Compound  Space group  System  Theory  Remark  Result  experiment
tetragonal SrZnPF  P4/nmm  element: Zn  PBEsol, harmonic  -  lowest non-acoustic phonon frequency at Γ using the PBEsol functional (negative values denote imaginary modes) 78 cm-1; GGA-PBEsol frequency of the top Gamma-point phonon excluding the LO shift 332 cm-1; minimum phonon wavenumber over wave vectors that double the unit cell (DFT-PBEsol, negative when imaginary) 49 cm-1; largest imaginary phonon frequency from PBEsol (shown as negative, 0 if none) 0 cm-1; maximum phonon frequency (PBEsol) 382 cm-1; centroid of the PBEsol phonon density of states 191 cm-1  -
rhombohedral In$_2$Al$_3$NAs$_4$  R3m  -  PET-OMAD-S (machine-learned potential)  -  V/N 22.2 Å3/atom  -
YbCrB4  Cmmm  -  r2SCAN meta-GGA  -  ΔE$_f$ -0.62 eV atom⁻¹  -
tetragonal ZnMnFeF$_6$ (zinc manganese iron fluoride)  P4$_2$nm  -  r2SCAN+U  -  D$_{calc}$ 4.35 g/cm³; energy relative to the most stable decomposition products 4 meV atom⁻¹  -
monoclinic Rb$_2$CrS$_4$ (rubidium chromium sulfide)  C2/m  -  DFT (PBE)  -  D$_{calc}$ 2.65 g/cm³; energy relative to the most stable decomposition products 27 meV atom⁻¹; cohesive energy (E$_{coh}$) 3.41 eV atom⁻¹  -
tetragonal EuHfO$_3$ (europium hafnium oxide)  I4/mcm  -  r2SCAN meta-GGA  -  D$_{calc}$ 9.27 g/cm³; energy relative to the most stable decomposition products 14 meV atom⁻¹; cohesive energy (E$_{coh}$) 7.02 eV atom⁻¹  -
IrO2  P42/mnm  at 1.5 GPa  DFT-LDA  -  V/N 10.2 Å3/atom  IrO2 (P42/mnm) at ambient pressure: volume 10.68 Å³/atom (diffraction)
ScZn3P3  R3m  -  HSE06 hybrid DFT  -  computed energy gap 0.63 eV  -
Y3Cu4Sn4  Immm  -  r2SCAN meta-GGA  -  D$_{calc}$ 7.31 g/cm³; energy relative to the most stable decomposition products -16 meV atom⁻¹; cohesive energy (E$_{coh}$) 4.28 eV atom⁻¹; total DOS at the Fermi energy 0.21 per eV per atom  -
NaCl-type ThSe  -  -  r2SCAN+rVV10  -  D$_{calc}$ 9.95 g/cm³; cohesive energy (E$_{coh}$) 6.27 eV atom⁻¹; total DOS at the Fermi energy 0.71 per eV per atom  density 10.18 g/cm³ (NaCl type, X-ray density, X-ray diffraction)
MoPt  Pmma  -  r2SCAN meta-GGA  -  hyperbolic bandwidth 0.00 eV; CIELAB chroma 3; CIELAB L* 81; red–green coordinate a* 1; b* color value (+ yellow, − blue) -3; lowest principal plasma energy 3.62 eV  -
NaInO2  R-3m  +0.5% uniaxial strain along [0001]  PBE0@PBE  -  computed energy gap 4.18 eV  unstrained NaInO2 (R-3m): band gap 3.9 eV (powder)
hexagonal Sr-Cu-Bi compound SrCuBi  P6$_3$/mmc  compare: mixture  PBEsol against the same mixture  -  PBEsol decomposition energy ΔE$_{decomp}$ (compound minus competing-phase mixture) 33 meV atom⁻¹  -
rhombohedral Be$_2$(BO$_3$)F  R$\bar{3}$c  -  r2SCAN meta-GGA  -  D$_{calc}$ 2.24 g/cm³; energy relative to the most stable decomposition products -73 meV atom⁻¹; cohesive energy (E$_{coh}$) 6.32 eV atom⁻¹  -
orthorhombic K$_2$Sr(O$_2$)$_2$  Ibam  -  DD-r2SCANH with spin-orbit coupling  -  E$_g$^dir − E$_g$ (DD-r2SCANH) 0.18 eV  -
rhombohedral AlAsO$_3$  R$\bar{3}$  species: H2O O2  r2SCAN+rVV10  -  energy liberated on incorporation of H$_2$O 1.03 eV per molecule; first-step H$_2$O uptake by mass 6.0 %; energy liberated on incorporation of O$_2$ 3.51 eV per molecule; first-step O$_2$ uptake by mass 10.7 %  -
tetragonal B$_2$NAs  P$\bar{4}$m2  +2% (100) biaxial strain  DFT (PBE)  -  V/N 10.0 Å3/atom  -
PtSeTe  -  nanosheet, parallel-stacked bilayer, Te on top of Te  SCAN  -  N(E) within ~0.2 eV of E$_F$ 0.200 states/eV per atom  -
SnGe  R-3m  (11-20) surface, 8.8 Å film, hydrogen-capped  r2SCAN meta-GGA  -  computed energy gap 0.47 eV  -
trigonal LiCoNbS$_4$ (lithium cobalt niobium sulfide)  P3m1  -  r2SCAN meta-GGA  -  D$_{calc}$ 4.08 g/cm³; energy relative to the most stable decomposition products 76 meV atom⁻¹; cohesive energy (E$_{coh}$) 4.50 eV atom⁻¹; total DOS at the Fermi energy 0.54 per eV per atom  -
orthorhombic Li$_2$HgGeSe$_4$  Pmn2$_1$  -  at 0 K, r2SCAN  -  largest linear electro-optic coefficient at constant strain 5.67 pm/V; highest clamped EO figure of merit n³r 85.2 pm/V; n³r^S/ε in the optimum orientation (ε ∥ applied field) 7.85 pm/V  -
orthorhombic Ba-In-Sn compound Ba$_3$In$_2$Sn$_2$  Pmma  -  r2SCAN meta-GGA  -  V/N 38.5 Å3/atom  -
cubic antiperovskite K$_3$AuO  -  -  DFT (PBE)  doubtful  direction-averaged hole mass m$_h$ (harmonic mean) 2.261 m_0  -
orthorhombic Pd-Sn compound PdSn  Pnma  non-spin-polarized  r2SCAN meta-GGA  -  D$_{calc}$ 9.60 g/cm³; cohesive energy (E$_{coh}$) 4.19 eV atom⁻¹; total DOS at the Fermi energy 0.25 per eV per atom  -
Li7CuF9  C2  -  r2SCAN meta-GGA  -  D$_{calc}$ 3.15 g/cm³; energy relative to the most stable decomposition products 23 meV atom⁻¹; cohesive energy (E$_{coh}$) 4.26 eV atom⁻¹  -
Ga3Sb2HTe  Cmc21  -  r2SCAN+D4  -  D$_{calc}$ 5.12 g/cm³; energy relative to the most stable decomposition products 53 meV atom⁻¹  -
rhombohedral Na$_3$TlF$_6$ (sodium thallium fluoride)  R3  -  r2SCAN+rVV10  -  bulk modulus 48 GPa; shear modulus 18 GPa; modulus of elasticity in tension 49 GPa  -
orthorhombic KPdCl$_3$ (potassium palladium chloride)  Cmcm  -  r2SCAN meta-GGA  -  computed smallest direct band-gap energy E$_g$,dir 1.29 eV  -
hexagonal La$_2$Os$_2$I (lanthanum osmium iodide)  P6$_3$/mmc  -  r2SCAN+rVV10  -  D$_{calc}$ 9.12 g/cm³; energy relative to the most stable decomposition products -44 meV atom⁻¹; total DOS at the Fermi energy 0.88 per eV per atom  -
monoclinic Ga$_7$P$_4$Sb$_3$  Cm  ordered, space group Cm, 57% unlike pairs  PBE+D4  -  computed energy gap 0.22 eV  -
rhombohedral Sn$_2$P$_2$S$_6$  R$\bar{3}$  -  r2SCAN+rVV10  -  electron effective mass for density of states calculations 4.25 m_0; lightest principal electron mass 0.65 m_0; vertical energy gap from the conduction band edge to the next band up 0.99 eV; hole density-of-states effective mass 2.94 m_0; effective hole mass m$_h$* along the direction of smallest mass 0.71 m_0; m$_h$* along the heaviest direction 1.11 m_0  -
YCoNi4  Cmmm  -  MACE-MPA-0 (machine-learned potential)  -  Voigt–Reuss–Hill shear modulus 69.74 GPa; Hill Young's modulus E$_H$ 180.2 GPa; highest Γ-point phonon frequency of the simulation cell 283.9 cm-1; energy of mixing ΔE$_{mix}$ (reference states: YNi$_5$ and YCo$_5$, both in space group P6/mmm) 15.32 meV atom⁻¹; Poisson's ratio (Hill) 0.292; aggregate compressional wave velocity V$_P$ 5.546 km s⁻¹  -